The ionization energy of Er is 6.11 eV. The ionization energy of the V atom is 6.75 eV. What is the ionization energy of Th? It is 6.31 eV. In the gas phase, Sb has an ionization energy of 8.61 eV as a free atom.